DFT results

crystal  space group  case  functional  V/N [Å^3/atom]  expt.
Ti6AgAu  F4132  superlattice with 2/2 periodicity  r²SCAN  16.6  -
Cr2MnIr9  P-1  -  r²SCAN  13.9  -
La8PdZn2  C2/m  -  r²SCAN  30.8  -
RhCuF6  Cm  -  r2SCAN+rVV10  11.7  -
Na2Si2O5 (sodium disilicate)  P21/c  -  r²SCAN  12.9  volume = 12.80 Å³/atom (diffraction)
NaEuGdH6  P3  -  r²SCAN  12.2  -
BiCmBr6  C2  -  r2SCAN+rVV10  35.7  -
PrNi2Ge2  I4/mmm  -  r²SCAN  16.9  volume = 16.77 Å³/atom (diffraction)